Task: estimate the PBEsol+DMFT result for NbTiMoCo (No. 99) (lattice parameters set to HfTiMoCo values).
Answer: electronic heat capacity coefficient γ 9.052 mJ/(mol K²)

Q: What does PBEsol+DMFT give for Co2Ag2Ru3 (No. 8)?
A: The electronic heat capacity coefficient γ is 45.038 mJ/(mol K²).

Q: What does PBEsol+DMFT give for VSn (P6/mmm) (-2% biaxial strain in the (10-10) plane)?
A: The electronic heat capacity coefficient γ is 7.072 mJ/(mol K²).

Task: estimate the PBEsol+DMFT result for Co3Cu2In (No. 12).
Answer: electronic heat capacity coefficient γ 106.92 mJ/(mol K²)

Task: estimate the PBEsol+DMFT result for CsCl-type CoSi (No. 221) (uniaxial strain ∥ [111]: -1%).
Answer: electronic heat capacity coefficient γ 6.402 mJ/(mol K²)
In the lab, CoSi (P213) shows a Sommerfeld coefficient of 1 mJ/(mol K²) (at a low temperature, from the heat capacity, on a single crystal).

Q: What does PBEsol+DMFT give for RuNi2Pt2Pd (No. 123) (ε_biax = -2% in the (001) plane)?
A: The electronic heat capacity coefficient γ is 32.610 mJ/(mol K²).

Q: What does PBEsol+DMFT give for Ti2CSi MAX phase?
A: The electronic heat capacity coefficient γ is 4.824 mJ/(mol K²).

Q: What does PBEsol+DMFT give for Nb4InC2P (No. 187)?
A: The electronic heat capacity coefficient γ is 10.096 mJ/(mol K²).